Calculations on RhSbO<sub>4</sub> in I4<sub>1</sub>md, no. 109 with r2SCAN + SOC (remark: The undoped crystal's own electrons and holes change the coefficient by 10 μV/K or more up to 10¹⁸ per cm³ at 600 K and up to 10²⁰ at 900 K, and the second set's often at heavier doping and lower temperature too. Those values, of which some even have their sign reversed, hang on the gap, and on giving electrons and holes the same relaxation time. r2SCAN usually makes a gap too narrow. HSE06 gives these bands a gap of 1.98 eV) yield an equilibrium electron-hole pair density of the undoped crystal at 600 K of 1.5e+17 cm⁻³ and an equilibrium electron-hole pair density of the undoped crystal at 900 K of 3.2e+18 cm⁻³.
With EV93, we obtain for AgAuAs<sub>2</sub>O<sub>4</sub> in Pm, no. 6 an orientationally averaged electronic relative permittivity ε<sub>r</sub>,∞ of 6.437 and an isotropically averaged refractive index n(λ → ∞) of 2.537.
Calculations on Cmcm ZrSi2(010) on Fm-3m ThGe(100) with r2SCAN+rVV10 yield an ideal work of separation (W<sub>sep</sub>) of 2.47 J m-2, a minimum interfacial distance of 2.54 Å and a contact potential difference Φ(ZrSi<sub>2</sub>) − Φ(ThGe) of 1.26 eV.
Calculations on alpha-Mg<sub>2</sub>V<sub>2</sub>O<sub>7</sub> in P2<sub>1</sub>/c, no. 14 (-3% [010] uniaxial strain, lateral dimensions fixed) with DFT-HSE06 yield a theoretical minimum vertical band gap of 4.964 eV, a strain-induced change in total energy of 6.227 meV/atom and a uniaxial tensile stress (negative in compression) of -5.782 GPa.
With DFT-r2SCAN, we obtain for Mg<sub>2</sub>HgTe<sub>3</sub> in Cc, no. 9 (remark: signs depend on the cell's orientation) a d33 coefficient for second-harmonic generation of -65.3 pm/V, a d12 coefficient for second-harmonic generation of -39.4 pm/V, a d11 coefficient for second-harmonic generation of 38.1 pm/V, a d32 coefficient for second-harmonic generation of 28.3 pm/V, a d31 coefficient for second-harmonic generation of 26.9 pm/V and a d13 coefficient for second-harmonic generation of 1.20 pm/V.
With rev-vdW-DF2, we obtain for Pt<sub>3</sub>ZrTeSe<sub>7</sub> in P3m1, no. 156 (P = 2 GPa) a near-Fermi-level density of states (DOS, window half-width ≈ 0.4 eV) of 0.317 states/eV per atom.
With B3LYP, we obtain for SbF3 in Ama2 a cell length a of 7.205 Å, a b of 7.830 Å and a cell length c of 5.244 Å. Measurements on it find a = 7.26, b = 7.46, c = 4.95 Å (diffraction, on the paper's own axes).
With HSE06 + SOC, we obtain for holes in the valence band of MgSeO<sub>4</sub> in Pnma, no. 62 a peak τ-scaled power factor σS²/τ at 300 K of 12 ×10¹⁰ W/(m K² s) and a peak τ-scaled power factor σS²/τ at 600 K of 20 ×10¹⁰ W/(m K² s).
Calculations on CaLu<sub>2</sub>O<sub>4</sub> in Cmcm, no. 63 with PBE0 yield a formation energy of -3.45 eV atom⁻¹.
Calculations on LaSCl in P4/nmm, no. 129 with DFT-r2SCAN yield a theoretical band gap of 3.19 eV.
Calculations on BeZnGe<sub>2</sub>As<sub>4</sub> in I-4, no. 82 with DFT-r2SCAN yield an ε<sub>∞</sub> of 12.2, an ε<sub>0</sub> − ε<sub>∞</sub> of 1.31, an optical refractive index of 3.49, an optical anisotropy Δn of 0.033, a reflectance R (hν < E<sub>g</sub>) of 0.307 and an electronic polarizability volume of 31.8 Å³ per formula unit.
Calculations on Al<sub>5</sub>Te<sub>6</sub> in C2/m, no. 12 with DFT-r2SCAN yield a formation energy of -0.34 eV atom⁻¹.
With DFT-r2SCAN, we obtain for Ca<sub>3</sub>AgGa in Cmcm, no. 63 a bandwidth of hyperbolic dispersion of 0.00 eV and an absorptive part ε<sub>2</sub> of the interband dielectric function averaged from 800 to 2500 nm of 29.
With DFT-r2SCAN, we obtain for IrPt<sub>2</sub>Zn<sub>3</sub> in Cmmm, no. 65 a bandwidth of hyperbolic dispersion of 0.00 eV and an absorptive part ε<sub>2</sub> of the interband dielectric function averaged from 800 to 2500 nm of 27.
With DFT-r2SCAN, we obtain for Ca<sub>2</sub>Pt<sub>2</sub>Zn<sub>3</sub> in C2/m, no. 12 a mean Bader basin volume V<sub>Bader</sub> of Ca of 14.1 Å^3, a mean Bader basin volume V<sub>Bader</sub> of Pt of 27.5 Å^3 and a mean Bader basin volume V<sub>Bader</sub> of Zn of 17.9 Å^3.
With DFT-HSE06, we obtain for Fe<sub>Si</sub> in BaSiN<sub>2</sub> in Cmce, no. 64 a (-/2-) level relative to the valence band maximum of 2.81 eV and a (-/2-) level's depth below the conduction band minimum of 1.32 eV.